First-principles data

| crystal | space group | system | experiment | method | remark | result |
|---|---|---|---|---|---|---|
| orthorhombic NiP3O9 | Pbcm, orthorhombic | - | - | r2SCAN+U | - | heat of formation -2.08 eV per atom |
| CaFeTeO6 | P312 | - | - | HSE06 | - | calculated electronic band gap 1.62 eV |
| Li3SrCaPN4 | P21 | - | - | r2SCAN+U, at the ground state's structure | - | estimated depth of the Ce³⁺ 5d level below the conduction band edge 0.87 eV |
| pyrargyrite (Ag3SbS3) | - | - | refractive index 3.084 (pyrargyrite, at 671 nm, in the basal plane), refractive index 2.881 (at 671 nm, along c, lithium light) | r2SCAN shifted to the HSE06 gap | - | index of refraction at 589 nm for light polarized perpendicular to the c-axis 3.16; refractive index n_c at 589 nm 2.95 |
| orthorhombic BiCuPtS3 | P212121, orthorhombic | Cu-site vacancy, growth conditions most conducive to defect formation | - | r2SCAN with HSE06 band edges | - | midgap formation energy 0.49 eV |
| Sr4Sn5Si2 | P2/m | - | - | r2SCAN | - | mean Bader charge on strontium atoms 1.36 e; mean Bader charge on tin atoms -0.74 e; mean Bader charge on silicon atoms -0.87 e |
| orthorhombic Na4AgF5 | Immm, orthorhombic | O-for-F substitution, defect at 2d (0.5, 0, 0.5), synthesis conditions under which it forms most readily | - | r2SCAN with HSE06 band edges | further charges may be stable | E_form at the VBM (q = 0) 1.64 eV; E_form at the VBM (q = -1) 3.97 eV |
| tetragonal WRu3Al2 | P4/mmm, tetragonal | ε_biax = -1% in the (100) plane | - | r2SCAN+SOC | - | average volume per atom 13.7 Å³/atom |
| NiAl0.733Ga0.267 | Pm-3m | random alloy | - | r2SCAN | - | alloy mixing energy E_mix -1.5 meV/atom; regular-solution interaction parameter -0.015 eV per shared site; mass density 6.84 g/cm³; unit-cell volume increase over the Vegard value -0.1 % |
| tetragonal Na2AgAsTe4 | I-4, tetragonal | - | - | PBEsol | doubtful: the gap is so narrow that the bands may be inverted | electron band mass 0.86 m₀ |
| CrO(SeO4) | P-1 | at 300 K | - | r2SCAN | - | κ-weighted median phonon group velocity for transport along the least conductive direction 1.9 km s⁻¹; median heat-carrier lifetime in the least thermally conductive direction 3.3 ps |
| hexagonal BaSi4O9 | P-6c2, hexagonal | - | - | r2SCAN | - | Voigt–Reuss–Hill shear modulus 82.19 GPa; Young's modulus E in the Hill approximation 208.0 GPa; elastic tensor component C11 248.7 GPa; elastic tensor component C12 76.82 GPa; elastic tensor component C13 95.40 GPa |
| orthorhombic La6Ni3Sn14 | Pmm2, orthorhombic | - | - | r2SCAN | - | ρ × λ (worst axis) 61.8 ×10⁻¹⁶ Ω m² |
| SrCa2N2 | P-3m1 | - | - | RPA@r2SCAN | - | heat of formation -0.72 eV per atom |
| ErAgW2O8 | C2/m | - | - | r2SCAN shifted to the HSE06 gap | - | static index of refraction (electronic only) 2.15; electronic contribution to the dielectric constant 4.62; 589 nm refractive index 2.21; double refraction at long wavelengths 0.038; Δn at 589 nm 0.046; Abbe's number 29 |
| β-oxygen (O) | - | at p = 0.5 GPa | - | optB88-vdW | - | average volume per atom 13.6 Å³/atom |
| trigonal CsMo3I3Cl4 | P-31c, trigonal | - | - | r2SCAN+U+rVV10 | - | B_0 12 GPa |
| tetragonal HfTi2Bi | P4/mmm, tetragonal | - | - | r2SCAN | - | per-atom electron population of the occupied Hf(5d) states 3.2; band center ε_5d − E_F of occupied Hf states -1.21 eV; per-atom electron population of the occupied Ti(3d) states 2.9; band center ε_3d − E_F of occupied Ti states -1.12 eV; per-atom electron population of the occupied Bi(6s) states 1.6; band center ε_6s − E_F of occupied Bi states -11.76 eV |
| orthorhombic Pd2TiSi | Cmcm, orthorhombic | - | - | r2SCAN | - | interband ε_2 averaged over 800–2500 nm 31 |
| rhombohedral LaAlO3 | R-3c, rhombohedral | - | refractive index 2 (single crystal, at 611 nm) | HSE06 | - | energy at which optical absorption first reaches 10 per micrometre 6.219 eV; reflectivity at 589 nm 11.63 %; 589 nm refractive index 2.035; extinction coefficient at 589 nm 0.000; 193 nm refractive index 2.710; extinction coefficient at 193 nm 0.269 |
| orthorhombic SnGeSe2 | Pmn21, orthorhombic | uniaxially strained by -0.5% along [100] | - | rev-vdW-DF2 | - | harmonic mean of the directional hole effective masses 0.227 m₀; strain energy per atom 0.097 meV/atom; σ (uniaxial, tension positive) -0.232 GPa |
| tetragonal MnSb2 | I4/mcm, tetragonal | - | - | MACE-MPA-0 (machine-learned potential) | - | heat of formation 0.06 eV per atom |
| monoclinic Pb3ZrTi2O9 | Cm, monoclinic | - | - | r2SCAN+SOC | - | energy separation of the spin-split valence bands 13 meV; coefficient α of the SOC-induced valence-band spin splitting 0.39 eV Å; conduction-electron spin splitting 0.00 meV; conduction-band spin-splitting coefficient α 0.06 eV Å |
| triclinic NiTa2F12 | P-1, triclinic | - | - | r2SCAN+U+rVV10 | - | layer exfoliation energy 17.8 meV Å⁻²; layer exfoliation energy (ΔE_exf) 28 meV/atom; IE (monolayer) 9.71 eV |